{"compound": "silver sesquioxide (Ag2O3)", "space_group": "No. 43", "method": "DFT (r2SCAN)", "lowest optical phonon at the zone centre (negative if imaginary) [cm⁻¹]": 107.2, "mean linear thermal expansion coefficient at 300 K [10⁻⁶/K]": 6.477, "mean Grüneisen parameter at 300 K": 0.637, "heat capacity at constant pressure at 300 K [J/(mol K)]": 97.80, "entropy at 298.15 K [J/(mol K)]": 103.80}
{"compound": "RuMoTi2", "space_group": "No. 225", "method": "DFT (r2SCAN)", "lowest optical phonon at the zone centre (negative if imaginary) [cm⁻¹]": 172.3, "mean linear thermal expansion coefficient at 300 K [10⁻⁶/K]": 7.307, "mean Grüneisen parameter at 300 K": 1.715, "heat capacity at constant pressure at 300 K [J/(mol K)]": 96.00, "entropy at 298.15 K [J/(mol K)]": 116.96}
{"compound": "YB2C2", "space_group": "No. 127", "method": "DFT (r2SCAN)", "energy above hull [meV/atom]": 0.0, "cohesive energy [eV/atom]": 6.88, "states at Fermi level [per eV per atom]": 0.18, "unenhanced Sommerfeld coefficient [mJ/(mol K²)]": 2.15, "density [g/cm³]": 4.39, "experimental value": "Sommerfeld coefficient = 3.15 mJ/(mol K²) (below 1.6 K, by heat capacity, on a textured polycrystal)"}
{"compound": "NbVHf2N4", "space_group": "No. 156", "method": "PBEsol+DMFT", "electronic heat capacity coefficient γ [mJ/(mol K²)]": 10.552}
{"compound": "B11 AgTi", "space_group": "No. 129", "method": "DFT (r2SCAN)", "vibrational entropy (50 K) [J/(mol K)]": 7.0, "vibrational entropy (100 K) [J/(mol K)]": 23.2, "vibrational entropy (200 K) [J/(mol K)]": 49.8, "vibrational entropy (298 K) [J/(mol K)]": 68.0, "vibrational entropy (600 K) [J/(mol K)]": 101.8, "vibrational entropy (1000 K) [J/(mol K)]": 127.0}
{"compound": "SrCa3Zn8", "space_group": "R3m", "method": "DFT (r2SCAN)", "energy above hull [meV/atom]": 57, "cohesive energy [eV/atom]": 1.89, "states at Fermi level [per eV per atom]": 0.53, "unenhanced Sommerfeld coefficient [mJ/(mol K²)]": 15.0, "density [g/cm³]": 4.99}
{"compound": "Ni2TaSi2", "space_group": "No. 139", "method": "PBEsol+DMFT", "electronic heat capacity coefficient γ [mJ/(mol K²)]": 4.835}
{"compound": "Fe9Ta2Hf", "space_group": "No. 166", "method": "DFT (r2SCAN)", "energy above hull [meV/atom]": 37, "cohesive energy [eV/atom]": 5.43, "states at Fermi level [per eV per atom]": 0.51, "unenhanced Sommerfeld coefficient [mJ/(mol K²)]": 14.5, "density [g/cm³]": 10.78, "formation energy with spin-orbit coupling [eV/atom]": -0.074}
{"compound": "SnCdLi2S4", "space_group": "No. 31", "method": "DFT (r2SCAN)", "isochoric heat capacity (50 K) [J/(mol K)]": 48.0, "isochoric heat capacity (100 K) [J/(mol K)]": 96.0, "isochoric heat capacity (200 K) [J/(mol K)]": 154.4, "isochoric heat capacity (298 K) [J/(mol K)]": 176.8, "isochoric heat capacity (600 K) [J/(mol K)]": 193.6, "isochoric heat capacity (1000 K) [J/(mol K)]": 197.6}
{"compound": "Al2Ga9Ca3", "space_group": "No. 71", "method": "DFT (r2SCAN)", "energy above hull [meV/atom]": 53, "cohesive energy [eV/atom]": 3.17, "states at Fermi level [per eV per atom]": 0.32, "unenhanced Sommerfeld coefficient [mJ/(mol K²)]": 10.6, "density [g/cm³]": 4.88}
{"compound": "Ta2SiH", "space_group": "No. 140", "method": "DFT (r2SCAN)", "energy above hull [meV/atom]": 0.0, "cohesive energy [eV/atom]": 6.23, "states at Fermi level [per eV per atom]": 0.40, "unenhanced Sommerfeld coefficient [mJ/(mol K²)]": 3.80, "density [g/cm³]": 13.07, "formation energy with spin-orbit coupling [eV/atom]": -0.508}
{"compound": "Tl2CaIrO6", "space_group": "P21/c", "method": "DFT (r2SCAN)", "energy above hull [meV/atom]": 32, "cohesive energy [eV/atom]": 4.37, "states at Fermi level [per eV per atom]": 0.20, "unenhanced Sommerfeld coefficient [mJ/(mol K²)]": 4.6, "density [g/cm³]": 9.30, "formation energy with spin-orbit coupling [eV/atom]": -1.319}
{"compound": "La2ZrS5", "space_group": "Pnma", "method": "DFT (r2SCAN)", "vibrational entropy (50 K) [J/(mol K)]": 21.6, "vibrational entropy (100 K) [J/(mol K)]": 75.2, "vibrational entropy (200 K) [J/(mol K)]": 173.6, "vibrational entropy (298 K) [J/(mol K)]": 244.0, "vibrational entropy (600 K) [J/(mol K)]": 377.6, "vibrational entropy (1000 K) [J/(mol K)]": 478.4}
{"compound": "CuIr2Y4", "space_group": "No. 166", "method": "DFT (r2SCAN)", "energy above hull [meV/atom]": 17, "cohesive energy [eV/atom]": 5.62, "states at Fermi level [per eV per atom]": 0.67, "unenhanced Sommerfeld coefficient [mJ/(mol K²)]": 10.99, "density [g/cm³]": 8.42, "formation energy with spin-orbit coupling [eV/atom]": -0.668}
{"compound": "amorphous Ti55Bi45 oxide", "method": "r2SCAN+rVV10", "remark": "a learned potential made the glass", "vibrational entropy at 300 K [k_B per atom]": 2.68, "zero-point energy [meV/atom]": 63.6}
{"compound": "SnZnTeO6", "space_group": "No. 150", "method": "DFT (r2SCAN)", "isochoric heat capacity (50 K) [J/(mol K)]": 22.5, "isochoric heat capacity (100 K) [J/(mol K)]": 64.8, "isochoric heat capacity (200 K) [J/(mol K)]": 127.8, "isochoric heat capacity (298 K) [J/(mol K)]": 164.7, "isochoric heat capacity (600 K) [J/(mol K)]": 205.2, "isochoric heat capacity (1000 K) [J/(mol K)]": 216.9}
{"compound": "TaCoAl", "space_group": "Imma", "method": "PBEsol+DMFT", "electronic heat capacity coefficient γ [mJ/(mol K²)]": 10.596}
{"compound": "Co2Ag3Al3", "space_group": "P4/mmm", "system": "at 10 GPa", "method": "PBEsol+DMFT", "electronic heat capacity coefficient γ [mJ/(mol K²)]": 17.184}
{"compound": "ScGa2AlN4", "space_group": "P2/m", "method": "PET-OMAD-S (machine-learned potential)", "lowest optical phonon at the zone centre (negative if imaginary) [cm⁻¹]": 140.9, "mean linear thermal expansion coefficient at 300 K [10⁻⁶/K]": 10.91, "mean Grüneisen parameter at 300 K": 2.159, "heat capacity at constant pressure at 300 K [J/(mol K)]": 155.76, "entropy at 298.15 K [J/(mol K)]": 136.48}
{"compound": "Zn2Lu2O5", "space_group": "No. 58", "method": "PET-MAD, harmonic, at constant volume, on a structure that the potential relaxed and DFT didn't", "harmonic heat capacity at 298 K by a learned potential [J/(mol K)]": 185.4}
{"compound": "Al2Ni3Si", "space_group": "No. 123", "method": "PBEsol+DMFT", "electronic heat capacity coefficient γ [mJ/(mol K²)]": 4.770}
{"compound": "Ca3Ir4Ga7", "space_group": "C2/m", "method": "DFT (r2SCAN)", "energy above hull [meV/atom]": 81, "cohesive energy [eV/atom]": 4.50, "states at Fermi level [per eV per atom]": 0.39, "unenhanced Sommerfeld coefficient [mJ/(mol K²)]": 13.0, "density [g/cm³]": 8.94, "formation energy with spin-orbit coupling [eV/atom]": -0.580}
{"compound": "CaRh", "space_group": "Pm-3m", "system": "double counting: fixed, bands: pbesol, kelvin: 600", "method": "PBEsol+DMFT at 600 K with a fixed double counting", "magnetic ions' share of the states at the poorer edge of the gap by DMFT, taken as 0 if there is no gap or a wide band sets it [%]": 0.00, "electronic heat capacity coefficient by DMFT [mJ/(mol K²)]": 3.18}
{"compound": "alpha-aluminium trifluoride (AlF3)", "method": "DFT (r2SCAN)", "isochoric heat capacity (50 K) [J/(mol K)]": 6.0, "isochoric heat capacity (100 K) [J/(mol K)]": 24.8, "isochoric heat capacity (200 K) [J/(mol K)]": 56.4, "isochoric heat capacity (298 K) [J/(mol K)]": 73.6, "isochoric heat capacity (600 K) [J/(mol K)]": 91.6, "isochoric heat capacity (1000 K) [J/(mol K)]": 96.8, "experimental value": "heat capacity = 75.122 J/(mol K) (298.15 K)"}